{"formula": "Ba2Zn2O2TeSe", "sg": "P3m1", "xc": "r2SCAN shifted to the HSE06 gap", "calculated E_onset − E_g [eV]": 1.08, "absorption threshold for vertical transitions at α = 10 μm⁻¹ [eV]": 3.35, "α_direct at λ = 589 nm [per μm]": 0.082, "theoretical maximum power conversion efficiency of a 0.5 μm thick solar cell from direct absorption [%]": 4.3}
{"formula": "Au2GeP3", "sg": "P2/c", "xc": "r2SCAN", "density [g/cm^3]": 8.01, "energy relative to competing phases [meV/atom]": 32, "cohesion energy [eV/atom]": 3.61, "D(E_F) [per eV per atom]": 0.29}
{"formula": "ZrTi2Fe3(110)", "sg": "P4/mmm", "case": "6.3 Å film", "xc": "BEEF-vdW", "remark": "doubtful", "average DOS within approximately ±0.2 eV of the Fermi level [states/eV per atom]": 1.042, "near-E_F spin polarization [%]": -44.99, "maximum local spin moment [μB]": 1.558}
{"formula": "CsCrH3", "sg": "P63/mmc", "xc": "r2SCAN", "average Bader charge of Cs [e]": 0.78, "average Bader charge of Cr [e]": 1.01, "average Bader charge of H [e]": -0.60}
{"formula": "FeRhPd2", "sg": "P4/mmm", "case": "spins parallel", "xc": "PBEsol", "calculated band gap E_g [eV]": 0.00}
{"formula": "Li2AgRhF8", "sg": "Cmmm", "xc": "r2SCAN", "spacing between the uppermost valence band and the next one of like spin [eV]": 0.02}
{"formula": "B2 ScRh", "sg": "Pm-3m", "xc": "optB86b-vdW", "formation energy [eV/atom]": -1.04, "expt.": "formation enthalpy -189 kJ/mol"}
{"formula": "CaRuIrP2", "sg": "P3221", "xc": "r2SCAN", "zz component of the Ca electric-field-gradient tensor in its principal axis system [×10²¹ V/m²]": -2.33, "(V_xx − V_yy)/V_zz at the Ca site": 0.39, "magnitude of C_Q(Ca) [MHz]": 2.30, "Ca NQR frequency ν_NQR (highest line) [MHz]": 0.485, "zz component of the Ru electric-field-gradient tensor in its principal axis system [×10²¹ V/m²]": 7.83, "(V_xx − V_yy)/V_zz at the Ru site": 0.20}
{"formula": "WRe3(111)", "sg": "P42/mmc", "xc": "r2SCAN", "work function Φ [eV]": 4.44}
{"formula": "Sr2Zn3InGe4", "sg": "P-4m2", "xc": "PBEsol", "average DOS within approximately ±0.4 eV of the Fermi level [states/eV per atom]": 0.242}
{"formula": "CsLiTl2Cl8", "sg": "R32", "xc": "r2SCAN+rVV10", "effective mass of conduction electrons within the a–b plane [m₀]": 0.67, "effective electron mass in the c direction [m₀]": 1.1}
{"formula": "BeCN2", "sg": "I-4m2", "xc": "PBEsol", "elastic stiffness constant C33 [GPa]": 463.6, "elastic stiffness constant C44 [GPa]": 7.85, "ν_VRH": 0.369}
{"formula": "K2Se5", "sg": "C2/m", "xc": "r2SCAN+rVV10 shifted to the HSE06 gap", "refractive index along a* (λ = 589 nm)": 2.89, "RI at 589 nm (along b)": 4.33, "n_c(589 nm)": 4.40}
{"formula": "(C6H10N2)Cl2", "sg": "P-1", "xc": "r2SCAN+rVV10", "distance to the convex hull [meV/atom]": 147, "cohesion energy [eV/atom]": 4.40, "density [g/cm^3]": 1.57}
{"formula": "TlSnVBr6", "sg": "P312", "xc": "r2SCAN+U+rVV10", "zz component of the Tl electric-field-gradient tensor in its principal axis system [×10²¹ V/m²]": -3.13, "(V_xx − V_yy)/V_zz at the Tl site": 0.00, "zz component of the Sn electric-field-gradient tensor in its principal axis system [×10²¹ V/m²]": 1.78, "(V_xx − V_yy)/V_zz at the Sn site": 0.00, "zz component of the V electric-field-gradient tensor in its principal axis system [×10²¹ V/m²]": 0.058, "(V_xx − V_yy)/V_zz at the V site": 0.00}
{"formula": "Bi2MgS4", "sg": "C2/m", "case": "Pb at the Bi position", "xc": "the study of a defect (r2SCAN+rVV10, against HSE06's band edges)", "E_form (mid-gap Fermi level, growth conditions favoring the defect) [eV]": -0.06}